Computed values

At the DFT-r2SCAN level, Cu<sub>2</sub>Cr<sub>3</sub>TiS<sub>8</sub> (space group R-3m, No. 166) (calculated at 300 K) (remark: metallic, and in good metals electrons carry most of the heat; the lattice part leaves out scattering by electrons, so may be too high) shows a lattice thermal conductivity within one 100 nm grain (a) of 4.2 W/(m K), a lattice thermal conductivity within one 100 nm grain (b) of 4.2 W/(m K) and a lattice thermal conductivity within one 100 nm grain (c) of 3.8 W/(m K). At the r2SCAN+rVV10 level, NpO<sub>2</sub>F<sub>2</sub> (neptunyl(VI) fluoride) (space group R-3m, No. 166) shows a cohesive energy of 5.72 eV/atom, a density of 6.74 g/cm³ and a formation energy with spin-orbit coupling of -3.249 eV/atom. Experimentally, NpO2F2 (R-3m) has a density of 6.41 g/cm³ (rhombohedral). At the DFT-HSE06 level, C<sub>14</sub>H<sub>16</sub>N<sub>4</sub>S<sub>2</sub>Si (space group P-1, No. 2) shows a calculated band gap of 3.4 eV. At the DFT-r2SCAN level, Ta<sub>3</sub>VMo (space group C2/m, No. 12) shows a states at Fermi level with spin-orbit coupling of 0.81 per eV per atom. At the DFT-r2SCAN level, the (103) surface of ScMn2Pd9 (space group P4/mmm) shows a surface energy of 1.8 J/m2. At the DFT-r2SCAN level, AuIrS<sub>2</sub> (space group R-3m, No. 166) (calculated at 600 K) shows a lattice thermal conductivity (a) of 16 W/(m K), a lattice thermal conductivity (b) of 16 W/(m K) and a lattice thermal conductivity (c) of 15 W/(m K). At the DFT-r2SCAN level, Co<sub>2</sub>FeAl (space group P4/mmm, No. 123) shows a log moment slope with log volume of 0.40 and a hydrostatic bulk modulus of 201 GPa. At the DFT-r2SCAN level, Ca<sub>2</sub>Zn<sub>3</sub>In (space group Cm, No. 8) shows a width of hyperbolic range of 0.00 eV and a mean interband ε2 from 800 to 2500 nm of 38. At the DFT-r2SCAN level, YNiGe<sub>2</sub> (space group Cmcm, No. 63) shows an elastic constant (C11) of 151 GPa, an elastic constant (C12) of 79.0 GPa, an elastic constant (C13) of 71.6 GPa, an elastic constant (C22) of 173 GPa, an elastic constant (C23) of 111 GPa and an elastic constant (C33) of 152 GPa. At the DFT-r2SCAN level, Sc<sub>2</sub>CoAl<sub>3</sub> (space group P6<sub>3</sub>/mmc, No. 194) shows a colour CIELAB (L*) of 80, a colour CIELAB (a*) of 0.00, a colour CIELAB (b*) of 4 and a colour CIELAB (C*) of 4. At the DFT-r2SCAN level, CeHf<sub>7</sub>O<sub>16</sub> (space group P1, No. 1) shows an energy above hull of 44 meV/atom, a cohesive energy of 7.66 eV/atom, a density of 9.92 g/cm³ and a formation energy with spin-orbit coupling of -3.743 eV/atom. At the r2SCAN+rVV10 level, Y<sub>8</sub>Sb<sub>3</sub>AsTe<sub>4</sub> (space group R-3m, No. 166) shows a formation energy of -1.6 eV/atom. According to DFT-r2SCAN, CaCu<sub>4</sub>As<sub>2</sub> (space group R-3m, No. 166) has a formation energy of -0.4 eV/atom. According to HSE06+D3, (SF<sub>3</sub>)(BF<sub>4</sub>) (trifluorosulfonium tetrafluoroborate) (space group Cc, No. 9) has a formation energy of -2.3 eV/atom. Experiment gives (SF3)(BF4) (phase not stated) a formation enthalpy of -2025 kJ/mol (298 K). At the r2SCAN with HSE06 band edges level, an O<sub>i</sub> center in MgNb<sub>2</sub>O<sub>6</sub> (magnesium metaniobate) (space group Pbcn, No. 60) (under the most favorable growth conditions for the defect) shows a formation energy with Fermi level in mid gap of 2.71 eV. According to derived from HSE06, and from the study of self-trapping (r2SCAN, with the carrier's self-interaction removed), with any spin-orbit correction, Na<sub>6</sub>(BO<sub>4</sub>)(BO<sub>3</sub>) (space group P2<sub>1</sub>, No. 4) has a calculated band gap, with any spin-orbit shift, less the depth of the self-trapped hole's level of 1.73 eV. According to DFT-r2SCAN, 121Sb Mössbauer spectroscopy of Pd<sub>6</sub>Sb<sub>2</sub>P (space group P-62m, No. 189) has an isomer shift against InSb (Sb) of 0.45 mm/s, a quadrupole coupling (Sb) of -4.12 mm/s, a field gradient Vzz (Sb) of 9.40 ×10²¹ V/m² and a field gradient's asymmetry (Sb) of 0.00. According to r2SCAN+U, spinel magnesium manganese(III) oxide (space group I4<sub>1</sub>/amd, No. 141) has a shear modulus of 61 GPa and a Young's modulus of 161 GPa. At the r2SCAN+SOC level, electrons in B20 RuGe (space group P213) (remark: The undoped crystal's own electrons and holes change the coefficient by 10 μV/K or more up to 10²⁰ per cm³ at 300 K, up to 10²¹ at 600 K and up to 10²¹ at 900 K, and the second set's often at heavier doping and lower temperature too. Those values hang on the gap, and on giving electrons and holes the same relaxation time. HSE06 gives these bands a gap of 0.52 eV) shows a Seebeck coefficient at 900 K (doping 1e+18 per cm³) of -12 μV/K, a Seebeck coefficient at 900 K (doping 1e+19 per cm³) of -13 μV/K, a Seebeck coefficient at 900 K (doping 1e+20 per cm³) of -22 μV/K and a Seebeck coefficient at 900 K (doping 1e+21 per cm³) of -93 μV/K. At the DFT-r2SCAN level, SrCaLa<sub>2</sub>Ir (space group P4/mmm, No. 123) shows an elastic constant (C11) of 85.6 GPa, an elastic constant (C12) of 29.2 GPa, an elastic constant (C13) of 18.4 GPa, an elastic constant (C33) of 58.0 GPa, an elastic constant (C44) of 15.6 GPa and an elastic constant (C66) of 19.2 GPa. At the r2SCAN+rVV10 level, a random solid solution of InPSb (62.2% Sb) (space group F-43m, No. 216) shows a volume of 31 Å³/atom. According to r2SCAN+rVV10 shifted to the HSE06 gap, TeO<sub>2</sub> (tellurium(IV) oxide) (space group Pmc2<sub>1</sub>, No. 26) has a refractive index at long wavelengths of 2.17, an electronic permittivity of 4.69, a refractive index at 589 nm of 2.24, a birefringence at long wavelengths of 0.131, a birefringence at 589 nm of 0.154 and a Abbe number of 23. In the lab, TeO2 (alpha, tetragonal paratellurite, P41212) shows an electronic permittivity of 5.38 (single crystal, along c, 300 K, FT-IR reflectance). In the lab, TeO2 (amorphous) shows a refractive index of 2.2 (at 589 nm). In the lab, TeO2 (tellurite, Pbca) shows a size of the birefringence of 0.35 (single crystal, at 671 nm). According to Eliashberg theory (on r2SCAN's linear response, with PBEsol's spin-orbit correction), Ti4TaC4 (space group I4/m) has a Sommerfeld coefficient γ in r2SCAN, with any correction for spin-orbit coupling of 13.81 mJ/(mol K²), a superconducting temperature by anisotropic Eliashberg theory in r2SCAN, with any correction for spin-orbit coupling of 1.7 K, an electron-phonon coupling λ of 0.47, a superconducting temperature by isotropic Eliashberg theory of 1.4 K, a spread of the superconducting gap over the Fermi surface in r2SCAN, with any correction for spin-orbit coupling of 62 % and a London penetration depth without defects in r2SCAN, with any correction for spin-orbit coupling of 65 nm. According to DFT-r2SCAN, Mg<sub>2</sub>CrIr<sub>5</sub>B<sub>2</sub> (space group P4/mbm, No. 127) has a largest atomic moment of 2.47 μB, a magnetisation of 0.00 T, a size of the spin polarisation at Fermi level of 0.00 % and a lead of parallel spins over the best other order of -86 meV per magnetic atom. At the DFT-r2SCAN level, cubic perovskite potassium manganese trichloride (pressure: 4 GPa) shows a volume of 23 Å³/atom. According to DFT-r2SCAN, ordered Ta<sub>0.5</sub>Nb<sub>0.5</sub>P (space group Imm2, No. 44) has a bulk modulus of 205 GPa. At the DFT-r2SCAN level, RhPd8Au2 (space group C2/m) shows a magnetisation of 0.29 T and a spin polarisation at Fermi level of -69 %. According to r2SCAN with HSE06 band edges, a V<sub>As</sub> center in ZnSnAsP (space group I2<sub>1</sub>2<sub>1</sub>2<sub>1</sub>, No. 24) (remark: further charges may be stable) has a transition level above valence band (0/-1) of 0.69 eV and a transition level below conduction band (0/-1) of 0.45 eV. At the DFT-r2SCAN level, Ca8AgAu2 (space group Cm) shows a field gradient Vzz (Ag) of 4.55 ×10²¹ V/m² and a field gradient's asymmetry (Ag) of 0.70. According to DFT-r2SCAN, MgPd<sub>2</sub>Sn<sub>2</sub> (space group Pmmn, No. 59) has a reflectance (450 nm) of 51 %, a reflectance (550 nm) of 64 %, a reflectance (633 nm) of 65 % and a reflectance (650 nm) of 65 %. According to DFT-r2SCAN, Ti<sub>4</sub>RuCu<sub>3</sub> (space group P4mm, No. 99) has a lowest optical phonon at the zone centre (negative if imaginary) of 64.94 cm⁻¹. According to r2SCAN+rVV10 with HSE06 band edges, the orthorhombic BeSiN<sub>2</sub> (010)/trigonal BaMg<sub>2</sub>Sb<sub>2</sub> (10-11) heterojunction has a valence offset (film less substrate) of -2.41 eV and a conduction offset (film less substrate) of 2.92 eV.